Computed values

Calculations on Cu<sub>2</sub>AuTi (Fm-3m, #225) with PBEsol+DMFT yield an electronic heat capacity coefficient γ of 5.864 mJ/(mol K²).
Calculations on HgInBr (P4/nmm) with r2SCAN+rVV10 yield an energy above hull of 67 meV/atom, a cohesive energy of 2.05 eV/atom, a states at Fermi level of 0.11 per eV per atom, an unenhanced Sommerfeld coefficient of 0.81 mJ/(mol K²), a density of 7.16 g/cm³ and a formation energy with spin-orbit coupling of -0.415 eV/atom.
Calculations on BaO (F-43m, #216) with r2SCAN, quasi-harmonic to first order, at constant pressure, with the electrons' part, if any yield a heat capacity at constant pressure at 300 K by r2SCAN of 45.8 J/(mol K). In experiments on BaO (Fm-3m), the heat capacity is 47.78 J/(mol K).
Calculations on InCu<sub>6</sub>P<sub>3</sub> (Pmm2, #25) with PET-MAD, harmonic, on a structure that the potential relaxed and DFT didn't yield a ratio of the lowest phonon gap's upper edge to its lower (1 if there is no gap) by a learned potential of 1, a zero-point energy by a learned potential of 33.6 meV per atom and a vibrational entropy at 298 K by a learned potential of 332 J/(mol K).
With r2SCAN, we obtain for AgPtLa<sub>2</sub>Ge<sub>4</sub> (Amm2, #38) an energy above hull of 37 meV/atom, a cohesive energy of 4.76 eV/atom, a states at Fermi level of 0.33 per eV per atom, an unenhanced Sommerfeld coefficient of 6.24 mJ/(mol K²), a density of 8.31 g/cm³ and a formation energy with spin-orbit coupling of -0.767 eV/atom.
Calculations on Pu<sub>2</sub>F<sub>5</sub> (Ibam, #72) with r2SCAN yield an energy above hull of 0.0 meV/atom, a cohesive energy of 5.55 eV/atom, a states at Fermi level of 1.26 per eV per atom, an unenhanced Sommerfeld coefficient of 20.79 mJ/(mol K²), a density of 10.14 g/cm³ and a formation energy with spin-orbit coupling of -3.922 eV/atom.
With a learned potential, harmonic, at constant volume, without any electrons' part, on a structure that the potential relaxed and DFT didn't, we obtain for Ti<sub>26</sub>Zr<sub>27</sub>C<sub>54</sub>As (P-1, #2) (element: As) a harmonic heat capacity at 298 K by a learned potential of 1933 J/(mol K).
Calculations on Sr<sub>2</sub>SbF (Cmcm, #63) with PET-MAD, harmonic, on a structure that the potential relaxed and DFT didn't yield a ratio of the lowest phonon gap's upper edge to its lower (1 if there is no gap) by a learned potential of 1.09, a zero-point energy by a learned potential of 25.8 meV per atom and a vibrational entropy at 298 K by a learned potential of 156.0 J/(mol K).
Calculations on Sn<sub>3</sub>Ba<sub>2</sub>O<sub>8</sub> (C2/m, #12) with a learned potential, harmonic, on a structure that the potential relaxed and DFT didn't yield a ratio of the lowest phonon gap's upper edge to its lower (1 if there is no gap) by a learned potential of 1, a zero-point energy by a learned potential of 61.6 meV per atom and a vibrational entropy at 298 K by a learned potential of 282 J/(mol K).
With r2SCAN, we obtain for Ga<sub>2</sub>Mg<sub>3</sub> (R-3c, #167) an energy above hull of 85 meV/atom, a cohesive energy of 2.24 eV/atom, a states at Fermi level of 0.35 per eV per atom, an unenhanced Sommerfeld coefficient of 4.10 mJ/(mol K²) and a density of 3.49 g/cm³.
Calculations on RhVSe4 (Pmn21) with r2SCAN+rVV10 yield an energy above hull of 25 meV/atom, a cohesive energy of 4.28 eV/atom, a states at Fermi level of 0.23 per eV per atom, an unenhanced Sommerfeld coefficient of 3.30 mJ/(mol K²) and a density of 6.39 g/cm³.
Calculations on rocksalt LiBr with PBEsol yield a mean linear thermal expansion coefficient at 300 K of 43.49 10⁻⁶/K, a mean Grüneisen parameter at 300 K of 1.918, a heat capacity at constant pressure at 300 K of 50.62 J/(mol K) and an entropy at 298.15 K of 71.86 J/(mol K). Experimentally, LiBr (Fm-3m) has a linear thermal expansion coefficient of 48.9 10⁻⁶/K (295 K, compiled room-temperature measurements), a Grüneisen parameter of 1.94 (NaCl structure, from thermal data), a heat capacity of 48.94 J/(mol K) (298.15 K) and a standard entropy of 74.1 J/(mol K) (cubic, 298 K).
Calculations on CuNiBa<sub>2</sub>As<sub>2</sub> (P-6m2, #187) with r2SCAN yield an energy above hull of 44 meV/atom, a cohesive energy of 3.91 eV/atom, a states at Fermi level of 0.42 per eV per atom, an unenhanced Sommerfeld coefficient of 5.94 mJ/(mol K²) and a density of 6.17 g/cm³.
With PBEsol+DMFT, we obtain for Zr3NbMg2C2 (P3m1) (P3m1 order with 17% unlike pairs) an electronic heat capacity coefficient γ of 21.904 mJ/(mol K²).
With r2SCAN, harmonic, we obtain for Ti<sub>2</sub>LuN (Cmmm, #65) a ratio of the lowest phonon gap's upper edge to its lower (1 if there is no gap) by r2SCAN of 1.19, a zero-point energy by r2SCAN of 49.6 meV per atom and a vibrational entropy at 298 K by r2SCAN of 100.4 J/(mol K).
With r2SCAN, we obtain for CuNiSrSi (P-3m1, #164) an energy above hull of 10 meV/atom, a cohesive energy of 4.16 eV/atom, a states at Fermi level of 0.38 per eV per atom, an unenhanced Sommerfeld coefficient of 3.56 mJ/(mol K²) and a density of 5.24 g/cm³.